Simulation summary

Bi₂SbS₄ (Imma, orthorhombic) (under uniaxial strain of +2% in the [100] direction) was studied in DFT-PBEsol, where its average volume per atom equals 25.8 Å³/atom.
Within DFT-r2SCAN, SrCu₉Ge₄ (I4/mcm, tetragonal) is found to have an average volume per atom of 14.3 Å³/atom. Experimentally, SrCu9Ge4 (I4/mcm) has a volume of 14.55 Å³/atom (diffraction).
LaVO2(IO3)4·H2O (P21) was studied in DFT-r2SCAN, where its average volume per atom equals 14.1 Å³/atom. Experimentally, it has a volume of 14.03 Å³/atom (293 K, diffraction).
BaAu2P4 (I4/mmm) was studied in PET-OMat-S (machine-learned potential), where its average volume per atom equals 22.3 Å³/atom. Experiment gives BaAu2P4 (Fddd) a volume of 22.54 Å³/atom (293 K, diffraction).
SrPd₅Sb₂ (Immm, orthorhombic) was studied in DFT-r2SCAN, where its average volume per atom equals 20.2 Å³/atom.
Y₂NiZnSi₂ (Pmm2, orthorhombic) was studied in DFT-r2SCAN, where its average volume per atom equals 18.9 Å³/atom.
MgHgZn2TeSe3 (Cm) was studied in DFT-r2SCAN, where its average volume per atom equals 26.6 Å³/atom.
ZnSnGeO5 (C2/c) was studied in DFT-PBEsol, where its average volume per atom equals 13.1 Å³/atom.
Na₂Cu₂TeO₆ (C2/m, monoclinic) was studied in DFT-r2SCAN, where its average volume per atom equals 12.3 Å³/atom. Experiment gives Na2Cu2TeO6 (C2/m) a volume of 12.23 Å³/atom (200 K, diffraction).
Within DFT-r2SCAN, SrH2 (P63/mmc) is found to have an average volume per atom of 13.9 Å³/atom. Experimentally, SrH2 (Pnma) has a volume of 14.93 Å³/atom (293 K, diffraction).
Within r2SCAN+D4, C₆H₂B₂Cl₂S₄ (P1̄, triclinic) (pressurized to 2 GPa) is found to have an average volume per atom of 15.1 Å³/atom.
Within DFT-r2SCAN, Pb₃ZnSTe₃ (Amm2, orthorhombic) is found to have an average volume per atom of 32.5 Å³/atom.
Mg₅Si (P2₁/m, monoclinic) was studied in DFT-r2SCAN, where its average volume per atom equals 22.5 Å³/atom.
Within r2SCAN+D3(BJ)-ATM, InCu2Ga3O6 (C2/m) is found to have an average volume per atom of 11.5 Å³/atom.
Within DFT-r2SCAN, elpasolite Rb2NaAlF6 (Fm-3m) is found to have an average volume per atom of 14.2 Å³/atom.
La₂CoInBi (P4/mmm, tetragonal) was studied in r2SCAN+rVV10, where its average volume per atom equals 27.1 Å³/atom.
BaCrAsO₆ (P312, trigonal) was studied in r2SCAN+U, where its average volume per atom equals 13.6 Å³/atom.
Rb4ZrTiAs4 (I222) was studied in DFT-HSE06, where its average volume per atom equals 35.8 Å³/atom.
chalcopyrite LiInTe₂ was studied in r2SCAN+rVV10, where its average volume per atom equals 32.7 Å³/atom.
LuNi₂B₂C (I4/mmm, tetragonal) (under uniaxial strain of +1% in the [001] direction) was studied in DFT-HSE06, where its average volume per atom equals 10.4 Å³/atom.
Within DFT-HSE06, CrMnAs₂ (Pmn2₁, orthorhombic) (remark: doubtful: it relaxed to a cell whose proportions differ from the given one's by over 8%) is found to have an average volume per atom of 17.7 Å³/atom.
TaGe (Immm, orthorhombic) was studied in DFT-PBEsol, where its average volume per atom equals 17.1 Å³/atom.
HfGa₇ (Fm3̄m, cubic) was studied in DFT-PBEsol, where its average volume per atom equals 17.2 Å³/atom.
Within DFT-PBEsol, Mg₃Co₂Ga (P4/mmm, tetragonal) is found to have an average volume per atom of 14.9 Å³/atom.